Computed values

[a Pourbaix diagram (r2SCAN, with tabulated energies of ions and oxides)] ordered Mg₀.₂Zn₀.₈S (P3m1), pH: 7: ΔG_pbx (pH 7, 1.23 V) = 4.09 eV atom⁻¹, mole fraction of constituent elements other than O and H leached or evolved as gas at 1.23 V, pH 7 = 100 %, volume ratio of oxygen-containing solid products to the parent phase at pH 7 and 1.23 V = 0.0